DFT results

crystal; symmetry; case; measured; method; remark; result
As0.11Sb0.1Se0.79 glass; -; -; -; r²SCAN+rVV10; a learned potential made the glass; "mean Born charge of As 1.62 e; mean Born charge of Sb 2.89 e; mean Born charge of Se -0.59 e"
Al3Fe4Nb; P4/mmm; -; -; DFT (r2SCAN); -; "average net Bader charge per Nb atom 0.80 e; average net Bader charge per Fe atom -1.21 e; average net Bader charge per Al atom 1.35 e"
CdZn3Se3Te; P3m1; -; -; optPBE-vdW; -; formation energy -0.6 eV atom⁻¹
Cl6Cu2Pu; P2_1/c; -; -; r²SCAN+U+rVV10; -; "distance to the convex hull 25 meV per atom; density 4.50 g/cm³; formation energy per atom including spin-orbit coupling -1.474 eV atom⁻¹"
CuTe (001) (Pmmn) on a CaMg2Sb2 (0001) (P-3m1) substrate; -; -; -; r²SCAN+rVV10 with HSE06 band edges; this method failed a lab check: a barrier's change between two metals on one substrate; "Schottky barrier to the conduction band 1.40 eV; Schottky barrier to the valence band -0.222 eV"
FrPbSb; C2/m; (0 1 0) surface, 9.2-Å-thick slab; -; HISS; -; computed smallest valence-to-conduction band gap at the same k-point 0.424 eV
wurtzite mercuric telluride; -; -; HgTe (F-43m): formation enthalpy = -7.6 kcal/mol (298 K); DFT (r2SCAN); -; formation energy -0.2 eV atom⁻¹
KPPb; P6_3mc; -; -; r²SCAN+rVV10 shifted to the HSE06 gap; -; "RI (long-wavelength limit) 3.08; high-frequency dielectric constant ε∞ 9.48; refractive index at a wavelength of 589 nm 3.81; birefringence in the long-wavelength limit 0.408; 589 nm birefringence 1.260; direct-transition absorption onset at α = 1 × 10⁴ cm⁻¹ 1.06 eV"
bixbyite indium(III) oxide; Ia-3; complex of a F substitutional on O and a C substitutional on O (F_O–C_O); -; PBE0; -; "trap level Et − Ev (3+/+) 2.79 eV; trap level Et − Ev (+/-) 2.91 eV"
CsAlTe2; C2/c; -; -; r²SCAN+rVV10; -; cell volume per atom 40 A^3/atom
Ge5SiC4; Imm2; at 6 GPa; -; DFT (PBEsol); -; electronic density of states near the Fermi level (within about 0.2 eV) 0.267 states/eV per atom
CrNO9RbU; P2_1/c; -; -; r²SCAN with spin–orbit coupling; -; "valence-band spin splitting 0.00 meV; k-linear spin-splitting coefficient of the valence band 0.00 eV Å; CB spin splitting 0.00 meV; conduction-band spin-splitting constant α 0.00 eV Å"
SrY2Ag3; P4/mmm; -; -; DFT (r2SCAN); -; product of resistivity and electron mean free path along the least favourable axis 21.3 ×10⁻¹⁶ Ω m²
hafnium germanate; I4_1/amd; electrons in the conduction band; -; r²SCAN with spin–orbit coupling; -; "thermoelectric power (TEP) at 600 K with doping of 1e+18 per cubic centimetre -492 μV/K; thermoelectric power (TEP) at 600 K with doping of 1e+19 per cubic centimetre -297 μV/K; thermoelectric power (TEP) at 600 K with doping of 1e+20 per cubic centimetre -124 μV/K"
AgAuCaSi2; I-4m2; -; -; DFT (r2SCAN); -; "λ at the reflectance dip 600 nm; R_min at the reflectivity dip 34 %"
double perovskite NdO6Sr2Ta; -; Nd-on-Sr antisite (Nd_Sr); -; r²SCAN with HSE06 band edges; further charges may be stable; "number of unpaired non-4f electrons (q = +1) 0.00; number of unpaired non-4f electrons (q = 0) 1"
HfAlOxNy glass (Hf:Al = 53:47, O:N = 77:23); -; -; -; r²SCAN with HSE06's shift; a learned potential made the glass; "computed optical band gap Eg from the Tauc plot 4.16 eV; refractive index (633 nm) 2.085"
indium(III) sulfide; I4_1md; valence-band holes; -; r²SCAN with spin–orbit coupling; -; "max. power factor/τ (T = 300 K) 12 ×10¹⁰ W/(m K² s); max. power factor/τ (T = 600 K) 21 ×10¹⁰ W/(m K² s); max. power factor/τ (T = 900 K) 24 ×10¹⁰ W/(m K² s)"
O-form diphosphorus pentoxide; -; -; volume = 12.45 Å³/atom (diffraction); MACE-MPA-0+D3(BJ) (machine-learned potential); -; cell volume per atom 13 A^3/atom
barium thiosilicate; Pnma; (0 0 1) surface; -; DFT (r2SCAN); -; surface energy 0.3 J m-2
YSi2; P6/mmm; dilute Sn solute; -; DFT (r2SCAN); it replaces Si; "solution energy at the solubility limit 1.02 eV; solute misfit volume 16.3 Å³ per solute atom; strongest solute–vacancy binding energy among neighboring sites 0.90 eV"
Fe4NbZr; F-43m; -; -; DFT (r2SCAN); -; "logarithmic derivative of the magnetic moment with respect to volume 1.31; modulus of hydrostatic compression 151 GPa"
InN4TaZr; R3m; -; -; DFT (r2SCAN); -; magnetic moment per atom 0.0 μ_B/atom
α-AgGaO2; R-3m; +1% uniaxial strain along [11-20]; -; PET-OMAD-S (machine-learned potential); -; lowest q = 0 optical phonon frequency ν_opt (minus sign if imaginary) 79.86 1/cm
AlCdSbSe; R3m; -; -; HSE06 with spin-orbit coupling where it matters, averaged at 300 K, over all directions; -; average effective mass of holes with the HSE06 hybrid functional 0.28 mₑ
Al2AsCuSe2; I-4m2; temperature: 300 K; -; DFT (r2SCAN); -; "median group velocity vg of the heat carriers in the most thermally resistive direction 2.3 km s⁻¹; median lifetime of heat-carrying phonons along the direction of lowest thermal conductivity 86 ps"
Co2Mn3O8; Pmn21; (110) surface, ending in O over Mn (out of MnO), O (out of MnO2), MnO (out of MnO2), O (out of MnO), O and MnO, from the bulk band edges; -; r²SCAN+U; -; surface ionization potential 6.6 eV
Na3VOS3; Cmc21; -; -; DFT (r2SCAN); -; "distance to the convex hull 0.0 meV per atom; cohesive energy (E_coh) 4.02 eV atom⁻¹; density 2.29 g/cm³"
F6MgMnNi; Pna2_1; -; -; r²SCAN+U; -; computed bandgap energy 3.7 eV
Ca2FeN2; C2/m; neutral N vacancy (V_N); -; DFT (r2SCAN); -; net magnetic moment of the vacancy supercell relative to the pristine supercell 1 μ_B
Ir2Ni4Sr3; C2/m; -; -; DFT (r2SCAN); -; "average net Bader charge per Sr atom 1.31 e; average net Bader charge per Ni atom -0.38 e; average net Bader charge per Ir atom -1.20 e"
Al4AuPdSr2; Amm2; -; -; DFT (r2SCAN); -; "principal component of the electric field gradient at the palladium site 5.47 ×10²¹ V/m²; asymmetry parameter of the electric field gradient at Pd 0.27; unsigned quadrupole coupling constant (QCC) of Pd 87.3 MHz; highest ν_NQR(Pd) 25.8 MHz"